| crystal | symmetry | system | method | volume [Å³/atom] | experiment |
|---|---|---|---|---|---|
| InTiZnGa | Pmmm, orthorhombic | - | PET-MAD-S 1.6 (machine-learned potential) | 17 | - |
| ZrNiZn2 | Pmmn, orthorhombic | - | r2SCAN | 15 | - |
| Gd2OS2 | P21/c, monoclinic | - | r2SCAN | 20 | volume = 19.89 Å³/atom (293 K, diffraction) |
| Mg7In3 | C2/m, monoclinic | - | r2SCAN | 22 | - |
| Sc3Co2Pd | P4/mmm, tetragonal | - | PBEsol | 15 | - |
| PtAgCu3 | R3m, rhombohedral | - | EAM (force field) | 14 | - |
| SnGe3C4 | Amm2, orthorhombic | - | PBEsol | 14 | - |
| LiGeSbSe3 | P3m1, trigonal | - | r2SCAN | 23 | - |
| NaTa2N3 | R3m | - | r2SCAN | 12 | - |
| Y3Sc3CuTe2 | P-62m, hexagonal | - | r2SCAN | 25 | - |
| GaAl4NAs4 | Imm2 | at 6 GPa | PBEsol | 19 | - |
| Nb3N4 | P-3 | - | r2SCAN | 11 | - |
| SnAs2O7 | P63/m | - | PBEsol | 16 | - |
| PbSe2 | I4/mcm | at 0.5 GPa | MACE-MPA-0 (machine-learned potential) | 27 | - |
| C40 WAl2 | - | - | r2SCAN | 15 | - |
| ScMnPd6 | P4/mmm, tetragonal | - | LDA | 14 | - |